First-principles data

Within DFT (LDA), rock-salt LaSb [Fm-3m] is found to have a C44 of 19.85 GPa, a VRH Poisson's ratio of 0.268, a speed of sound (longitudinal, polycrystalline) of 4.052 km s⁻¹, a polycrystalline transverse sound velocity of 2.281 km s⁻¹ and a Debye temperature from elastic constants of 235.6 K. Measurements on LaSb (Fm-3m) find a Debye temperature of 211 K. Within PET-OMAD-S (machine-learned potential), hexagonal SrLiP [P6₃/mmc] is found to have a C44 of 37.95 GPa, a VRH Poisson's ratio of 0.188, a speed of sound (longitudinal, polycrystalline) of 5.328 km s⁻¹, a polycrystalline transverse sound velocity of 3.304 km s⁻¹ and a Debye temperature from elastic constants of 389.9 K. Within DFT-PBEsol, B2 YCu is found to have a C44 of 40.28 GPa, an intraband plasma frequency ωp (isotropic average) of 5.243 eV, a direction-averaged ρλ of 11.09 10⁻¹⁶ Ω m², a VRH Poisson's ratio of 0.292, a speed of sound (longitudinal, polycrystalline) of 4.526 km s⁻¹ and a polycrystalline transverse sound velocity of 2.454 km s⁻¹. As measured, it has a C44 of 31.9 GPa and a Poisson's ratio of 0.3 (from measured elastic constants). Within PET-OMAD-S (machine-learned potential), NiAs-type PtSn (4 GPa) is found to have a C44 of 67.54 GPa, a VRH Poisson's ratio of 0.361, a speed of sound (longitudinal, polycrystalline) of 4.059 km s⁻¹, a polycrystalline transverse sound velocity of 1.893 km s⁻¹ and a Debye temperature from elastic constants of 236.1 K. Within PET-OMAD-S (machine-learned potential), tetragonal WTiC [I4̄m2] is found to have a C44 of 80.35 GPa, a VRH Poisson's ratio of 0.311, a speed of sound (longitudinal, polycrystalline) of 5.523 km s⁻¹, a polycrystalline transverse sound velocity of 2.890 km s⁻¹ and a Debye temperature from elastic constants of 414.0 K. trigonal ScAlN₂ [P3m1] was studied in PET-OMAD-S (machine-learned potential), where its C44 equals 69.49 GPa, its VRH Poisson's ratio equals 0.320, its speed of sound (longitudinal, polycrystalline) equals 8.566 km s⁻¹, its polycrystalline transverse sound velocity equals 4.403 km s⁻¹ and its Debye temperature from elastic constants equals 636.8 K. Within MACE-MPA-0 (machine-learned potential), ScYN2 [P4/nmm] is found to have a C44 of 140.3 GPa, a VRH Poisson's ratio of 0.195, a speed of sound (longitudinal, polycrystalline) of 8.427 km s⁻¹, a polycrystalline transverse sound velocity of 5.189 km s⁻¹ and a Debye temperature from elastic constants of 720.0 K. hexagonal WMo₃S₈ [P6̄m2] was studied in PET-OMat-S+D3(BJ) (machine-learned potential), where its C44 equals 12.89 GPa and its VRH Poisson's ratio equals 0.240. Within Stillinger-Weber (force field), CdZn2Se2Te [P3m1] is found to have a C44 of 23.27 GPa, a VRH Poisson's ratio of 0.304, a speed of sound (longitudinal, polycrystalline) of 4.229 km s⁻¹, a polycrystalline transverse sound velocity of 2.243 km s⁻¹ and a Debye temperature from elastic constants of 251.4 K. cubic WRu₂Al [Fm3̄m] was studied in DFT-PBEsol, where its C44 equals 126.8 GPa and its VRH Poisson's ratio equals 0.403. tetragonal Hg₂ZnTe₃ [I4̄m2] was studied in DFT (LDA), where its C44 equals 24.40 GPa, its VRH Poisson's ratio equals 0.347, its speed of sound (longitudinal, polycrystalline) equals 3.120 km s⁻¹, its polycrystalline transverse sound velocity equals 1.508 km s⁻¹ and its Debye temperature from elastic constants equals 160.1 K. hexagonal TiMoN₂ [P6̄m2] was studied in PET-OMat-S (machine-learned potential), where its C44 equals 195.6 GPa, its VRH Poisson's ratio equals 0.235, its speed of sound (longitudinal, polycrystalline) equals 9.003 km s⁻¹, its polycrystalline transverse sound velocity equals 5.300 km s⁻¹ and its Debye temperature from elastic constants equals 813.8 K. Within DFT-PBEsol, rocksalt ScSe is found to have a C44 of 23.30 GPa, an intraband plasma frequency ωp (isotropic average) of 6.108 eV, a direction-averaged ρλ of 9.407 10⁻¹⁶ Ω m², a VRH Poisson's ratio of 0.294, a speed of sound (longitudinal, polycrystalline) of 5.343 km s⁻¹ and a polycrystalline transverse sound velocity of 2.884 km s⁻¹. Within PET-OMat-S (machine-learned potential), tetragonal Ti₂WRu₃ [P4/mmm] is found to have a C44 of 110.8 GPa, a VRH Poisson's ratio of 0.302, a speed of sound (longitudinal, polycrystalline) of 5.878 km s⁻¹, a polycrystalline transverse sound velocity of 3.129 km s⁻¹ and a Debye temperature from elastic constants of 424.6 K. rocksalt CaO (12 GPa) was studied in DFT-PBEsol, where its C44 equals 77.24 GPa, its VRH Poisson's ratio equals 0.258, its speed of sound (longitudinal, polycrystalline) equals 8.871 km s⁻¹, its polycrystalline transverse sound velocity equals 5.069 km s⁻¹ and its Debye temperature from elastic constants equals 723.8 K. As measured, CaO (Fm-3m) at ambient pressure has a Poisson's ratio of 0.21 (isotropic average of measured elastic constants) and a longitudinal speed of sound of 8.12 km/s (298 K). As measured, CaO (lime, Fm-3m) at ambient pressure has a C44 of 80.6 GPa (single crystal, 298 K). As measured, CaO (rock salt, Fm-3m) at ambient pressure has a transverse speed of sound of 4.928 km/s (single crystal, 298 K, Hill average from single-crystal constants, ultrasonic pulse) and a Debye temperature of 674.9 K (298 K, from elastic constants, Hill average, pulse ultrasonics). Within DFT-PBEsol, NaCl-type KH is found to have a C44 of 10.08 GPa, a VRH Poisson's ratio of 0.199, a speed of sound (longitudinal, polycrystalline) of 4.433 km s⁻¹, a polycrystalline transverse sound velocity of 2.716 km s⁻¹ and a Debye temperature from elastic constants of 318.6 K. CuAu-I ordered InGaAs2 [P-4m2] was studied in DFT-PBEsol, where its C44 equals 42.22 GPa, its VRH Poisson's ratio equals 0.275, its calculated Vickers hardness (empirical relation) equals 4.890 GPa, its speed of sound (longitudinal, polycrystalline) equals 4.370 km s⁻¹, its polycrystalline transverse sound velocity equals 2.434 km s⁻¹ and its Debye temperature from elastic constants equals 274.5 K. Within PET-MAD-S 1.6 (machine-learned potential), YScInN3 [I4mm] is found to have a C44 of 122.3 GPa, a VRH Poisson's ratio of 0.237, a speed of sound (longitudinal, polycrystalline) of 7.240 km s⁻¹, a polycrystalline transverse sound velocity of 4.250 km s⁻¹ and a Debye temperature from elastic constants of 597.1 K. Within PET-OMat-S (machine-learned potential), TiPtCoAl [P4mm] is found to have a C44 of 77.35 GPa, a VRH Poisson's ratio of 0.355, a speed of sound (longitudinal, polycrystalline) of 4.682 km s⁻¹, a polycrystalline transverse sound velocity of 2.219 km s⁻¹ and a Debye temperature from elastic constants of 307.4 K. Within PET-OMAD-S (machine-learned potential), akimotoite (MgSiO3) [R-3] (at 3 GPa) is found to have a C44 of 110.3 GPa, a VRH Poisson's ratio of 0.244, a speed of sound (longitudinal, polycrystalline) of 10.02 km s⁻¹, a polycrystalline transverse sound velocity of 5.830 km s⁻¹ and a Debye temperature from elastic constants of 935.6 K. Experiment gives MgSiO3 (akimotoite, R-3) at ambient pressure a Poisson's ratio of 0.24 and a transverse speed of sound of 5.89 km/s. Experiment gives MgSiO3 (ilmenite structure, R-3) at ambient pressure a C44 of 106 GPa (298 K). Experiment gives MgSiO3 (ilmenite, R-3) a longitudinal speed of sound of 10.11 km/s (298 K, VRH aggregate from single-crystal moduli). Experiment gives MgSiO3 (ilmenite, R-3) at ambient pressure a Debye temperature of 943 K (298 K, from elastic constants, from room-temperature elastic moduli). Within DFT-PBEsol, PtGe [F-43m] (on the lattice of SnGe) is found to have a C44 of 10.05 GPa. Within MACE-MPA-0 (machine-learned potential), trigonal CoCuAl₃ [P3m1] is found to have a C44 of 77.42 GPa, a VRH Poisson's ratio of 0.253, a speed of sound (longitudinal, polycrystalline) of 7.108 km s⁻¹, a polycrystalline transverse sound velocity of 4.090 km s⁻¹ and a Debye temperature from elastic constants of 559.7 K. Within MACE-MPA-0 (machine-learned potential), tetragonal TaNbP₂ [P4/mmm] is found to have a C44 of 43.38 GPa, a VRH Poisson's ratio of 0.290, a speed of sound (longitudinal, polycrystalline) of 5.611 km s⁻¹, a polycrystalline transverse sound velocity of 3.052 km s⁻¹ and a Debye temperature from elastic constants of 410.8 K. Within PET-OMat-S (machine-learned potential), CsAu3Te2 [P-3m1] is found to have a C44 of 4.00 GPa, a VRH Poisson's ratio of 0.337, a speed of sound (longitudinal, polycrystalline) of 1.102 km s⁻¹, a polycrystalline transverse sound velocity of 0.547 km s⁻¹ and a Debye temperature from elastic constants of 53.46 K. cubic ZnSe was studied in DFT-PBEsol, where its C44 equals 39.59 GPa, its VRH Poisson's ratio equals 0.308, its speed of sound (longitudinal, polycrystalline) equals 4.405 km s⁻¹, its polycrystalline transverse sound velocity equals 2.321 km s⁻¹ and its Debye temperature from elastic constants equals 274.0 K. Measurements on it find a C44 of 44.1 GPa (298 K), a Poisson's ratio of 0.28 (zinc blende), a longitudinal speed of sound of 4.58 km/s, a transverse speed of sound of 2.46 km/s and a Debye temperature of 270 K (calorimetric, T to 0 limit, from fit to heat capacity data). trigonal HfTi₂N₃ [P3̄m1] was studied in SevenNet-0 (machine-learned potential), where its C44 equals 167.7 GPa, its VRH Poisson's ratio equals 0.316, its speed of sound (longitudinal, polycrystalline) equals 7.149 km s⁻¹, its polycrystalline transverse sound velocity equals 3.710 km s⁻¹ and its Debye temperature from elastic constants equals 567.7 K. Within DFT-PBEsol, Cu3AsS4 [I-42m] is found to have a C44 of 46.57 GPa, a VRH Poisson's ratio of 0.325, a speed of sound (longitudinal, polycrystalline) of 5.308 km s⁻¹, a polycrystalline transverse sound velocity of 2.702 km s⁻¹ and a Debye temperature from elastic constants of 345.4 K. In the lab, Cu3AsS4 (phase not stated) shows a longitudinal speed of sound of 5.5 km/s (298 K, ultrasound) and a transverse speed of sound of 3.3 km/s (298 K, ultrasound). WC-type MoP (8 GPa) was studied in PET-OMAD-S (machine-learned potential), where its C44 equals 187.6 GPa, its VRH Poisson's ratio equals 0.287, its speed of sound (longitudinal, polycrystalline) equals 7.407 km s⁻¹, its polycrystalline transverse sound velocity equals 4.047 km s⁻¹ and its Debye temperature from elastic constants equals 563.0 K. In the lab, MoP (hexagonal WC-type, P-6m2) at ambient pressure shows a Debye temperature of 573 K (single crystal, calorimetric, specific heat). tetragonal GaIn₂As₂Sb [I4̄m2] was studied in DFT-PBEsol, where its C44 equals 32.17 GPa, its VRH Poisson's ratio equals 0.292, its calculated Vickers hardness (empirical relation) equals 3.878 GPa, its speed of sound (longitudinal, polycrystalline) equals 3.960 km s⁻¹, its polycrystalline transverse sound velocity equals 2.145 km s⁻¹ and its Debye temperature from elastic constants equals 233.8 K. Within PET-OMAD-S (machine-learned potential), hexagonal MgSc₃B₈ [P6/mmm] is found to have a C44 of 142.6 GPa, a maximum phonon frequency at Γ (simulation cell) of 764.8 cm⁻¹, a ΔE_mix vs. P6/mmm MgB₂ and P6/mmm ScB₂ of 9.478 meV atom⁻¹, a VRH Poisson's ratio of 0.124, a speed of sound (longitudinal, polycrystalline) of 10.61 km s⁻¹ and a polycrystalline transverse sound velocity of 6.947 km s⁻¹. MgHgSe2 [R3m] was studied in PET-OMAD-S (machine-learned potential), where its C44 equals 11.29 GPa, its VRH Poisson's ratio equals 0.377, its speed of sound (longitudinal, polycrystalline) equals 3.328 km s⁻¹, its polycrystalline transverse sound velocity equals 1.477 km s⁻¹ and its Debye temperature from elastic constants equals 164.5 K. Within PET-OMat-S (machine-learned potential), hexagonal LaCu₂ [P6/mmm] is found to have a C44 of 15.09 GPa, a VRH Poisson's ratio of 0.399, a speed of sound (longitudinal, polycrystalline) of 3.498 km s⁻¹, a polycrystalline transverse sound velocity of 1.433 km s⁻¹ and a Debye temperature from elastic constants of 175.9 K.